Simulation summary

| Crystal | Space group | Method | Cell volume per atom [A^3/atom] | measured |
|---|---|---|---|---|
| tetragonal Zr2CrAg | P4/mmm | vdW-DF3-opt2 | 18.3 | - |
| tetragonal ZnSe | P4_2/mnm | PBEsol | 23.5 | ZnSe (F-43m): volume 22.76 Å³/atom (diffraction) |
| InN | P63/mmc | r2SCAN | 13.0 | InN (P63mc): volume 15.39 Å³/atom (diffraction) |
| monoclinic ordered PtGeTe0.5S0.5 | P2_1 | PBE0-1/3+SOC | 18.6 | - |
| orthorhombic LaEu3Si4 | Pmm2 | r2SCAN | 25.2 | - |
| tetragonal LaGdCu2O2S2 | P4mm | r2SCAN | 16.2 | - |
| Ba2PtCuSb2 | P-6m2 | HSE06 | 29.7 | - |
| tetragonal NaLiS | P4_2/mmc | PBEsol | 19.6 | - |